- rhombohedral manganese sesquioxide [R$\bar{3}$c, no. 167]: BEEF-vdW density of states N(E) averaged over approximately E$_{F}$ ± 0.2 eV 0.631 states/eV per atom, largest local spin magnetic moment μ$_{spin}$ 2.447 μ_B [measured: Mn2O3 (Pbca): ordered moment 3.1 μB (for Mn, 2 K, neutron powder diffraction)]
- D022 NbAl3 [I4/mmm], -2.4% biaxial strain in the (110) plane, other dimensions held: DFT-PBEsol lowest optical phonon frequency at Γ (imaginary shown as negative) 188.3 cm-1
- P42/mnm MgF2(110) on P63/mmc InGaO3(0001): r²SCAN+rVV10 work per unit area to separate the interface into two free surfaces 0.485 J/m², shortest film–substrate distance 1.96 Å, interfacial dipole shift 1.53 eV
- trigonal Mn$_{3}$Nb$_{6}$O$_{11}$ [P$\bar{3}$m1, no. 164]: r²SCAN+U shear modulus μ 76.7 GPa, modulus of elasticity 203 GPa, Poisson's ratio 0.33, D$_{calc}$ 6.08 g/cm^3, bulk modulus (K) 195 GPa, universal anisotropy index (5G_V/G$_{R}$ + K$_{V}$/K$_{R}$ − 6) 0.30
- rhombohedral Ba$_{2}$Mn(BO$_{3}$)$_{2}$ [R$\bar{3}$m, no. 166]: r²SCAN+U formation enthalpy -2.90 eV per atom
- hexagonal Sc$_{3}$Pd$_{3}$Ge$_{2}$Si [P$\bar{6}$2m, no. 189]: DFT-r2SCAN average atomic basin volume of scandium from Bader analysis 11.0 Å³, average atomic basin volume of palladium from Bader analysis 20.0 Å³, average atomic basin volume of germanium from Bader analysis 21.4 Å³, average atomic basin volume of silicon from Bader analysis 15.3 Å³
- monoclinic V$_{2}$MoO$_{8}$ [C2/m, no. 12]: DFT-HSE06 calculated direct band gap 1.81 eV, calculated band gap with SOC 0.83 eV
- hexagonal FeWN$_{2}$ [P6$_{3}$/mmc, no. 194]: DFT-r2SCAN formation enthalpy -0.40 eV per atom
- R-3m Bi(01-12) on Fm-3m Mg2Sn(110): r²SCAN+rVV10 shortest film–substrate distance 3.16 Å, interfacial dipole shift 0.11 eV
- pyrochlore Lu$_{2}$Pt$_{2}$O$_{7}$, -3.6% biaxial strain in the (111) plane: DFT-HSE06 calculated energy gap 3.18 eV
- Ag2SnTeS2 [Imm2], F on Te's site: r²SCAN+rVV10 with HSE06 band edges N$_{unpaired}$ (q = +1) 0.00, N$_{unpaired}$ (q = 0) 1, N$_{unpaired}$ (q = -1) 0.00
- trigonal holmium oxysulfide [P$\bar{3}$m1, no. 164], hole carriers: r²SCAN + spin-orbit coupling Seebeck coefficient at 300 K and a carrier concentration of 1e+18 cm⁻³ 562 μV/K, Seebeck coefficient at 300 K and a carrier concentration of 1e+19 cm⁻³ 367 μV/K, Seebeck coefficient at 300 K and a carrier concentration of 1e+20 cm⁻³ 190 μV/K, Seebeck coefficient at 300 K and a carrier concentration of 1e+21 cm⁻³ 66 μV/K
- orthorhombic TlBeMnTe$_{3}$ [Cmcm, no. 63]: r²SCAN+rVV10 atomic volume 26.7 Å³/atom
- CdCN$_{2}$ (01$\bar{1}$2) covered by ferroelectric orthorhombic HfO$_{2}$ (110): r²SCAN+rVV10 work per unit area to separate the interface into two free surfaces 1.77 J/m², shortest film–substrate distance 2.24 Å, interfacial dipole shift 0.241 eV
- rhombohedral K$_{2}$MnZr$_{3}$S$_{8}$ [R3m, no. 160]: r²SCAN+rVV10 conduction-band effective mass 1.00 m_e
- Zr$_{0.375}$Hf$_{0.625}$SiO$_{4}$ [I4$_{1}$/amd, no. 141], random solid solution: DFT-r2SCAN E$_{mix}$ 0.2 meV per atom, interaction parameter Ω 0.005 eV per shared site, D$_{calc}$ 6.07 g/cm^3, V/V$_{Vegard}$ − 1 0.0 %
- orthorhombic C$_{3}$H$_{5}$NO$_{2}$SZn [P2$_{1}$2$_{1}$2$_{1}$, no. 19]: r²SCAN+rVV10 (remark: without LO-TO splitting) ω$_{max}$(Γ) 3537 cm-1
- ordered Hf$_{0.5}$Zr$_{0.5}$O$_{2}$ [Pc, no. 7], complex of tantalum substituting for hafnium and a vacancy on the zirconium sublattice, an ordered alloy: DFT-r2SCAN (remark: some electrons of Ta_Hf–v_Zr(-7) may be the host's own; Ta_Hf–v_Zr(-7) may not be converged; Ta_Hf–v_Zr can rearrange into a lower defect) charge-state transition level (−4/−7) referenced to the VBM 4.72 eV
- rhombohedral Tl$_{3}$Pr$_{3}$HfS$_{8}$ [R$\bar{3}$m, no. 166]: r²SCAN+rVV10 (remark: 4f levels left out) ΔE$_{hull}$ 54 meV per atom, D$_{calc}$ 5.69 g/cm^3, spin-orbit-corrected formation energy per atom -1.640 eV per atom
- monoclinic Zr$_{6}$P$_{2}$S [C2/m, no. 12]: DFT-r2SCAN formation enthalpy -1.18 eV per atom
- tetragonal ZnBeSe$_{2}$ [P$\bar{4}$m2, no. 115], hole carriers: HSE06 + spin-orbit coupling maximum S²σ/τ at 300 K 6.6 ×10¹⁰ W/(m K² s), maximum S²σ/τ at 600 K 24 ×10¹⁰ W/(m K² s), maximum S²σ/τ at 900 K 50 ×10¹⁰ W/(m K² s)
- hexagonal V$_{4}$AuSiC$_{2}$ [P$\bar{6}$m2, no. 187]: DFT-r2SCAN interband contribution to ε$_{2}$ at 3 eV 12, interband contribution to ε$_{2}$ at 5 eV 13
- monoclinic ordered Sc$_{0.5}$Ga$_{0.25}$Al$_{0.25}$N [C2/m, no. 12], at 4 GPa: DD-r²SCANH calculated minimum direct band gap 2.881 eV
- rhombohedral KReBr$_{6}$ [R$\bar{3}$, no. 148]: DFT-r2SCAN density of states N(E) averaged over approximately E$_{F}$ ± 0.4 eV 0.463 states/eV per atom, spin polarisation near the Fermi level 86.61 %, largest local spin magnetic moment μ$_{spin}$ 1.793 μ_B
- triclinic NaInP$_{2}$Se$_{3}$S$_{3}$ [P1, no. 1], on the lattice of NaAlP2Se3S3: PET-OMat-S+D3(BJ) (machine-learned potential) (remark: without LO-TO splitting) ω$_{max}$(Γ) 559 cm-1
- trigonal VMo$_{2}$NiP$_{4}$ [P$\bar{3}$m1, no. 164]: DFT-r2SCAN plasma energy 2.31 eV, rms electron group velocity at E$_{F}$ 2.90 ×10⁵ m/s, product of electrical resistivity ρ and carrier mean free path λ 28.6 ×10⁻¹⁶ Ω m², lowest free-carrier plasma energy 1.54 eV, maximum plasma energy ħω_p 2.61 eV, ρλ along the most favorable axis 22.3 ×10⁻¹⁶ Ω m²
- rhombohedral BaScB$_{2}$O$_{6}$ [R$\bar{3}$, no. 148]: DFT-PBEsol lowest optical phonon frequency at Γ (imaginary shown as negative) 59.13 cm-1
- HfTiCoIn [P4mm]: DFT-r2SCAN total magnetic moment per atom 0.53 μB per atom
- substitutional Sb at the SiO$_{2}$/Si(001) interface, Si site, graded interface model, 1.69×10¹⁴ per cm²: DFT-r2SCAN (remark: a nearly equal site gives another shift; energies inside the oxide are probably several eV too high; an idealized interface; this method failed its lab check) energy for O-site substitution in the SiO$_{2}$ interior with respect to the main interfacial site 0.93 eV
- tetragonal Au$_{8}$Ag [I4/mmm, no. 139]: HISS calculated energy gap 0.00 eV
- MgO (100) covered by Cu$_{2}$ZnGeTe$_{4}$ (001): r²SCAN+rVV10 work per unit area to separate the interface into two free surfaces 0.52 J/m², shortest film–substrate distance 2.01 Å
- Sc2Ti2O7 [C2/m]: DFT-HSE06 calculated direct band gap 5.67 eV, D$_{calc}$ 3.45 g/cm^3, formation energy ΔE$_{cp}$ relative to the most competing phases 0 meV per atom